{"formula": "Bi2Ba4O", "sg": "No. 107", "case": "at 300 K", "xc": "r2SCAN+rVV10", "phonon frequency at 50% of cumulative κ_lat (grain size 100 nm) [1/cm]": 41, "phonon frequency at 90% of cumulative κ_lat (grain size 100 nm) [1/cm]": 115}
{"formula": "AgCa2Si3", "sg": "No. 69", "xc": "r2SCAN", "λ_ep": 0.14, "proportion of the total e-ph coupling strength λ carried by the three lowest-lying branches [%]": 11, "superconducting transition temperature [K]": 0.00, "anisotropic T_c [K]": 0.00, "electronic specific heat coefficient γ including electron-phonon enhancement [mJ/(K² mol of formula units)]": 2.0, "N(E_F) for both spins [per eV per atom]": 0.13}
{"formula": "ZnPtPd", "sg": "No. 6", "xc": "r2SCAN", "mean atomic volume [Å³ per atom]": 14.4}
{"formula": "ZrSeS", "sg": "No. 156", "xc": "LAK", "theoretical direct band gap [eV]": 1.74}
{"formula": "BaFeIrAs2", "sg": "I-4m2", "xc": "r2SCAN", "nearest-neighbour Fe–As distance [Å]": 2.45, "nearest-neighbour Ir–As distance [Å]": 2.45, "nearest-neighbour Ba–As distance [Å]": 3.42}
{"formula": "glassy S73Sb5Te22", "xc": "r2SCAN+rVV10", "remark": "a learned potential made the glass; this method failed its lab check; its conductivities tend to be low", "AF thermal conductivity at 600 K [W/m·K]": 0.148}
{"formula": "Fe4TmBaO7", "sg": "No. 4", "xc": "r2SCAN+U shifted to the HSE06 gap", "RI (long-wavelength limit)": 2.07, "high-frequency dielectric constant ε_∞": 4.30, "refractive index n (λ = 589 nm)": 2.25, "long-wavelength Δn": 0.046, "589 nm birefringence": 0.152, "direct-transition absorption onset at α = 1 × 10⁴ cm⁻¹ [eV]": 2.33}
{"formula": "NiPt2Pd3Fe2", "sg": "No. 38", "case": "-1.5% uniaxial strain along [010]", "xc": "r2SCAN", "DOS within ~0.2 eV of E_F [states/eV per atom]": 0.805, "spin polarisation of the electronic states near the Fermi level [%]": -53.09, "maximum local spin moment [μB]": 3.234, "uniaxial stress σ (positive in tension) [GPa]": -4.058}
{"formula": "NbSiAs", "sg": "No. 129", "xc": "r2SCAN", "resistivity at 300 K with current parallel to a [μΩ·cm]": 37, "resistivity parallel to c at 300 K [μΩ·cm]": 52, "measured": "resistivity 410 μΩ cm (300 K)"}
{"formula": "CsUTaS6", "sg": "P312", "xc": "r2SCAN+rVV10", "3p-projected electron count per S site in the occupied bands": 4.4, "barycentre of the filled part of the S 3p band referenced to the valence band edge E_v [eV]": -1.85}
{"formula": "InBiS2", "sg": "No. 11", "xc": "r2SCAN+rVV10", "stiffness coefficient c46 [GPa]": 3.9}
{"formula": "Pb2Sb2O7 (lead antimonate)", "sg": "No. 227", "xc": "r2SCAN", "nearest-neighbour Sb–O distance [Å]": 2.02, "nearest-neighbour Pb–O distance [Å]": 2.32}
{"formula": "LaVO4 (lanthanum vanadate)", "sg": "No. 125", "case": "positive charge carriers (holes)", "xc": "HSE06 with spin–orbit coupling", "highest power factor normalised by the relaxation time at 300 K [×10¹⁰ W/(m K² s)]": 30, "highest power factor normalised by the relaxation time at 600 K [×10¹⁰ W/(m K² s)]": 49, "highest power factor normalised by the relaxation time at 900 K [×10¹⁰ W/(m K² s)]": 55}
{"formula": "La3Ru2Ag", "sg": "P4/mmm", "xc": "r2SCAN", "interband contribution to ε_2 at 0.5 eV": 52, "interband contribution to ε_2 at 0.75 eV": 42, "interband contribution to ε_2 at 1 eV": 35, "interband contribution to ε_2 at 1.25 eV": 31, "interband contribution to ε_2 at 1.5 eV": 27, "interband contribution to ε_2 at 2 eV": 22}
{"formula": "Sc3SeS2", "sg": "No. 71", "xc": "r2SCAN", "shear modulus G [GPa]": 54.2, "E [GPa]": 138, "lateral contraction ratio ν": 0.27, "ρ [g/cm3]": 4.14, "bulk modulus under hydrostatic loading [GPa]": 99.1, "A^U": 1.5}
{"formula": "InSbO4 (indium antimonate)", "sg": "No. 14", "case": "point defect In_i, in the growth that favours it most", "xc": "r2SCAN with HSE06 band edges", "remark": "further charges may be stable", "ΔE_f(q = +3) with the Fermi energy at the VBM [eV]": -3.94, "ΔE_f(q = +2) with the Fermi energy at the VBM [eV]": -1.41, "ΔE_f(q = 0) with the Fermi energy at the VBM [eV]": 3.95}
{"formula": "Nb2O2F3", "sg": "No. 15", "case": "(100)-oriented surface, terminated by half a plane of F, with F and Nb beneath", "xc": "r2SCAN", "shift of the outer F atoms toward the vacuum, relative to the slab midplane [Å]": -0.15}
{"formula": "Au2CoTe5", "sg": "No. 12", "xc": "r2SCAN+rVV10", "theoretical band gap E_g [eV]": 0.00}
{"formula": "inverse Heusler RhFe2Si", "xc": "r2SCAN", "bulk modulus B [GPa]": 224}
{"formula": "SnAuS2", "sg": "No. 166", "xc": "r2SCAN+rVV10", "interband contribution to ε_2 at 3 eV": 4.2, "interband contribution to ε_2 at 5 eV": 12}
{"formula": "K2B4O7", "sg": "P-1", "xc": "MS2", "formation enthalpy [eV/atom]": -2.44, "measured": "K2B4O7 (phase not stated): formation enthalpy -3326.3 kJ/mol (298 K)"}
{"formula": "LaAgOS (lanthanum silver oxysulfide)", "sg": "No. 129", "case": "point defect Er_La, in the growth that favours it most", "xc": "r2SCAN with HSE06 band edges", "remark": "The perfect crystal gains by a distortion that a defect or a carrier set off in another calculation, so it is probably unstable at 0 K, and these numbers are for the undistorted form", "formation energy with the Fermi level at midgap [eV]": 0.56}
{"formula": "CdMgO2", "sg": "No. 33", "xc": "HSE06", "theoretical band gap E_g [eV]": 2.90}
{"formula": "Cu2AgPS4", "sg": "No. 31", "case": "electrons in the conduction band", "xc": "HSE06 with spin–orbit coupling", "maximum S²σ/τ at 300 K for abs(S) ≥ 100 μV/K [×10¹⁰ W/(m K² s)]": 13}